First-principles data

Task: estimate the r2SCAN+rVV10 with HSE06 band edges result for I-42d CdSiAs2(110) on I41/amd ScVO4(101).
Answer: valence offset (film less substrate) 3.12 eV and conduction offset (film less substrate) 0.43 eV

Task: estimate the r2SCAN meta-GGA result for Ga$_{2}$Au$_{7}$Sr$_{2}$ (space group C2/m).
Answer: field gradient Vzz (Sr) 7.03 ×10²¹ V/m², field gradient's asymmetry (Sr) 0.25, quadrupole coupling size (Sr) 51.9 MHz, highest NQR line (Sr) 8.60 MHz, field gradient Vzz (Ga) 7.07 ×10²¹ V/m² and field gradient's asymmetry (Ga) 0.41

Task: estimate the HSE06 hybrid DFT result for PbTi$_{4}$SiN$_{2}$ (space group P2/m).
Answer: computed band gap 0.00 eV

Q: What does r2SCAN+rVV10 give for AsTeS$_{3}$ (space group P2$_{1}$/c)?
A: The energy above hull is 113 meV/atom, the cohesive energy is 2.93 eV/atom, the density is 3.75 g/cm³ and the formation energy with spin-orbit coupling is 0.032 eV/atom.

Q: What does r2SCAN meta-GGA give for Fe$_{2}$La$_{3}$Si$_{4}$ (space group Amm2)?
A: The volume is 20.9 Å³ per atom.

Q: What does r2SCAN meta-GGA give for Sn$_{3}$Gd$_{5}$O (space group I4/mcm)?
A: The magnetisation is 1.86 T and the spin polarisation at Fermi level is 98 %.

In the lab, unstrained GaN (P63mc) shows a volume of 11.52 Å³/atom (diffraction).
Task: estimate the DFT (PBEsol) result for α-GaN (uniaxial [1$\bar{1}$00] strain of +2.4%).
Answer: volume 11.5 Å³ per atom

Q: What does GAM give for VLi$_{3}$Se$_{2}$Te$_{2}$ (space group Cmm2) (in the Li$_{3}$NbSe$_{2}$Te$_{2}$ lattice)?
A: The computed smallest direct gap is 1.217 eV.

Task: estimate the r2SCAN meta-GGA result for PbCa$_{2}$ (space group Pnma).
Answer: electron density of states mass 0.49 m_e, effective density of conduction states at 300 K 8.5e+18 per cm³, distance to the next conduction band 0.00 eV, hole mass 0.25 m_e, hole density of states mass 0.48 m_e and effective density of valence states at 300 K 8.5e+18 per cm³

Q: What does r2SCAN+D3(BJ)-ATM give for In$_{2}$Ti$_{3}$Hf$_{3}$ (space group C222)?
A: The volume is 19.7 Å³ per atom.

Q: What does r2SCAN meta-GGA give for Zn$_{11}$CoHf (space group C2/m)?
A: The mean Bader charge (Hf) is 1.51 e, the mean Bader charge (Co) is -0.35 e and the mean Bader charge (Zn) is -0.11 e.

Task: estimate the r2SCAN meta-GGA result for Ga$_{3}$Ir$_{4}$ZrY$_{2}$ (space group P$\bar{4}$m2).
Answer: resistivity times mean free path along worst axis 52.2 ×10⁻¹⁶ Ω m²

Task: estimate the r2SCAN meta-GGA result for LaMgAg2Au4 (space group R-3m).
Answer: colour CIELAB (L*) 85, colour CIELAB (a*) 1, colour CIELAB (b*) 3 and colour CIELAB (C*) 3

When PdTe2 (P-3m1) is measured, the formation enthalpy is -75.75 kJ/mol (298.15 K, solution calorimetry).
Task: estimate the DFT-LDA result for PdTe$_{2}$ (space group P$\bar{3}$m1).
Answer: energy of formation -0.38 eV per atom

Task: estimate the PBEsol+DMFT result for BiNiPd$_{6}$ (space group P4/mmm) (uniaxial [001] strain of -1%).
Answer: largest lasting moment of a d shell in the paramagnet 0.792 μB and largest instantaneous moment of a d shell 1.050 μB

Q: What does HSE06 hybrid DFT give for VTcSe4 (space group Cm)?
A: The computed least direct gap is 0.23 eV and the computed band gap with spin-orbit coupling is 0.00 eV.